Computed values

Task: estimate the HSE06 result for Gd3GaO6 [Cmc21, No. 36].
Answer: calculated Eg (direct) 5.44 eV

Task: estimate the r2SCAN result for SrCa2MoO6 [P21/c].
Answer: Ca quadrupolar coupling magnitude 3.14 MHz, highest Ca NQR frequency 0.615 MHz, Vzz(Mo) -4.53 ×10²¹ V/m², EFG asymmetry parameter η at the Mo site 0.51, Mo quadrupolar coupling magnitude 2.41 MHz and highest Mo NQR frequency 0.691 MHz

Task: estimate the r²SCAN+rVV10 shifted to the HSE06 gap result for KF·4H2O [P21/c].
Answer: direct optical absorption onset E_onset at 1 μm⁻¹ 7.50 eV, calculated E_onset − Eg 0.23 eV, direct optical absorption onset E_onset at 10 μm⁻¹ 8.88 eV, direct-transition absorption coefficient α(589 nm) 0.00 per μm and η_max of an ideal 0.5 μm thick solar cell (direct transitions only) 0.0 %

Q: What does r2SCAN give for LaScPt2Ga [I-4m2, No. 119]?
A: The enthalpy of formation is -1.2 eV per atom.

Task: estimate the HSE06 result for MgTiO3 [Cmcm, No. 63] (remark: without LO-TO splitting).
Answer: highest optical phonon frequency at Γ 733 cm⁻¹
Experiment gives MgTiO3 (R-3) a highest zone-centre phonon of 714 cm⁻¹ (powder, 293 K, Raman spectroscopy).

Task: estimate the DD-r²SCANH result for Mg2Cd2SSe3 [P3m1, No. 156].
Answer: calculated smallest direct gap 2.941 eV

Q: What does r2SCAN give for Li2MgPd4Al [R-3m, No. 166]?
A: The resistivity–mean free path product along the worst axis is 13.4 ×10⁻¹⁶ Ω m².

Q: What does r2SCAN give for Ca2MoN3 [P-1]?
A: The Vzz(Mo) is -10.7 ×10²¹ V/m², the EFG asymmetry parameter η at the Mo site is 0.41, the Mo quadrupolar coupling magnitude is 5.71 MHz and the highest Mo NQR frequency is 1.66 MHz.

Q: What does HSEsol give for Ta6NbCo6(10-11) surface [R-3m, No. 166] (12.6 Å thick layer)?
A: The vacuum work function is 4.3 eV.

Q: What does the study of a defect in HSE06 (on r²SCAN's structures) give for the H interstitial (H_i) in LaTiSbO6 [P2/c, No. 13]?
A: The HSE06 donor level of Hi below the conduction band minimum is 0.76 eV, the HSE06 acceptor ionisation energy of the defect, measured from the top of the valence band is 4.83 eV and the distance of the deepest charge transition level from the closer band edge, calculated with HSE06 is 0.76 eV.

Q: What does PBEsol give for AgBS2 [P21, No. 4]?
A: The volume per atom is 18 Å3/atom.

Task: estimate the r2SCAN result for IrGaAl4 [I41/amd].
Answer: avg. Bader vol. (Ir) 40.8 Å3, avg. Bader vol. (Ga) 30.7 Å3 and avg. Bader vol. (Al) 8.3 Å3

Q: What does r²SCAN+rVV10 give for C30H30Gd2N2O16 [P-1, No. 2]?
A: The elastic constant C44 is 10.1 GPa, the elastic constant C55 is 15.7 GPa, the elastic constant C66 is 20.2 GPa, the elastic constant C14 is -1.7 GPa, the elastic constant C15 is -0.6 GPa and the elastic constant C16 is -12.4 GPa.

Task: estimate the r²SCAN+SOC result for Sb incorporated on the Ge sublattice (Sb_Ge) in YTaGe [P4/nmm, No. 129] (1 of 8 replaced).
Answer: near-Fermi-level density of states (DOS, window half-width ≈ 0.4 eV) 0.702 states/eV per atom

Task: estimate the r²SCAN+rVV10 result for Fm-3m TiN(100) on C2/m AlNbO4(001).
Answer: minimum interfacial distance 2.06 Å and potential step due to the interface dipole -0.808 eV

Q: What does r2SCAN give for Zr8C4O [P-4m2, No. 115]?
A: The unscreened Drude plasma energy is 3.09 eV, the smallest principal Drude plasma energy ħω_p is 2.90 eV, the lowest plasmon frequency is 17.35 eV, the solar absorptance at zero transmittance is 49 %, the visible light transmittance of a 10 nm film is 35 % and the width of the photon-energy range with hyperbolic dispersion is 0.00 eV.

Q: What does HSE06 + SOC give for mobile holes (h⁺) in BiGeTe3 [P-31m, No. 162]?
A: The thermopower at room temperature for a doping level of 1e+18 cm⁻³ is 211 μV/K, the thermopower at room temperature for a doping level of 1e+19 cm⁻³ is 158 μV/K, the thermopower at room temperature for a doping level of 1e+20 cm⁻³ is 103 μV/K and the thermopower at room temperature for a doping level of 1e+21 cm⁻³ is 36 μV/K.

Task: estimate the r2SCAN result for LaWN3 [R3c].
Answer: volume per atom 13 Å3/atom

Task: estimate the PBEsol result for Ca2CoCuN2 [Pmmm, No. 47].
Answer: volume per atom 15 Å3/atom

Task: estimate the r2SCAN result for Rb2Na3IO6 [C2/m, No. 12].
Answer: distance to the convex hull 22 meV atom⁻¹, cohesion energy 3.29 eV per atom, ρ 4.25 g/cc and formation energy E_f calculated with spin–orbit coupling (SOC) -1.366 eV per atom

Q: What does HSE06+D3(BJ) give for Br incorporated on the I sublattice (Br_I) in SbSI [C2/m, No. 12] (1 of 12 replaced)?
A: The calculated largest spacing between adjacent energy levels near the Fermi level is 1.981 eV and the calculated E_LUMO − E_HOMO is 1.981 eV.
As measured, undoped SbSI (paraelectric, Pnma) has an optical gap of 1.95 eV (300 K, optical absorption edge).

Q: What does revPBE give for MgTe2O5 [Pbcn, No. 60]?
A: The volume per atom is 16 Å3/atom.
In the lab, it shows a volume of 14.44 Å³/atom (295 K, diffraction).

Q: What does r²SCAN+rVV10 give for Ba2PdAg3Sb4 [P-4m2]?
A: The interband ε2 at 0.5 eV is 76, the interband ε2 at 0.75 eV is 41, the interband ε2 at 1 eV is 14, the interband ε2 at 1.25 eV is 6.3, the interband ε2 at 1.5 eV is 5.4 and the interband ε2 at 2 eV is 6.2.

Q: What does r2SCAN give for Rb2NbCl6 [Fm-3m, No. 225]?
A: The volume per atom is 28 Å3/atom.